| Compound | Symmetry | Case | measured | Theory | Remark | Mean atomic volume [Å^3/atom] |
|---|---|---|---|---|---|---|
| L10 VRh | - | at 9 GPa | VRh (P4/mmm) at ambient pressure: volume 13.58 Å³/atom (diffraction) | PBEsol | - | 12.8 |
| YxRu1−xN (x = 0.933) | Fm-3m, #225 | random-alloy phase | - | r2SCAN | - | 14.3 |
| tetragonal Cr1 F3 K1 | P4/mmm, #123 | - | Cr1 F3 K1 (I4/mcm): volume 14.69 Å³/atom (diffraction) | r2SCAN+U | - | 14.5 |
| orthorhombic Ga1 In6 Sn5 | Immm, #71 | - | - | r2SCAN | - | 26.7 |
| rhombohedral Al2 O6 Sr3 | R-3m, #166 | - | - | r2SCAN+rVV10 | - | 15.2 |
| RaSb2O6 | P-31m | +1.5% biaxial strain in the (0001) plane | - | PET-MAD-S 1.6 (machine-learned potential) | - | 16.7 |
| tetragonal Al3 La2 Pt4 Zn1 | P-4m2, #115 | - | - | r2SCAN | - | 19.5 |
| orthorhombic Ag1 Hf1 In1 S3 | Cmcm, #63 | - | - | r2SCAN | - | 23.3 |
| monoclinic Nb1 O4 Sn1 | Cm, #8 | - | - | r2SCAN | - | 13.2 |
| rhombohedral Ac1 As2 La1 | R-3m, #166 | - | - | r2SCAN+rVV10 | - | 31.2 |
| orthorhombic Na1 P1 | P212121, #19 | - | volume 21.60 Å³/atom (diffraction) | r2SCAN | - | 21.1 |
| triclinic Cu1 S6 Y3 | P-1, #2 | - | - | PBEsol | - | 21.2 |
| trigonal Cl3 Cr3 I4 Se1 | P3m1, #156 | - | - | r2SCAN+U+rVV10 | - | 28.5 |
| ScxY1−xSi (x = 0.5) | Cmcm, #63 | random-alloy phase | - | r2SCAN | - | 20.0 |
| Fe7Pb | I4/mmm | - | - | HISS | doubtful | 14.4 |
| gamma-FeO(OH) | Cmc21 | - | volume 9.31 Å³/atom (diffraction) | r2SCAN+U | - | 9.3 |
| zircon-type ZrSiO4 | - | - | volume 10.99 Å³/atom (diffraction) | PBE0 | - | 10.9 |
| Sc2AuGa2 | P4/mbm | - | - | r2SCAN | - | 18.5 |
| rhombohedral Ag1 Ga2 La1 | R-3m, #166 | - | - | r2SCAN | - | 22.6 |
| cubic Ba2 Pb1 Zn1 | Fm-3m, #225 | - | - | PBEsol | - | 35.5 |
| orthorhombic Pb1 Se2 Sn2 Te1 | Cmc21, #36 | - | - | PET-OMat-S (machine-learned potential) | - | 31.8 |
| monoclinic Au1 Ru1 Te4 | P2/m, #10 | - | - | r2SCAN+rVV10 | - | 26.3 |
| ilmenite-type MgTiO3 | - | -1.5% uniaxial strain along [0001] | unstrained MgTiO3 (R-3): volume 10.26 Å³/atom (diffraction) | HSE06 | - | 10.1 |
| trigonal Mo2 Se8 V1 W1 | P3m1, #156 | - | - | r2SCAN+D3(BJ) | - | 20.4 |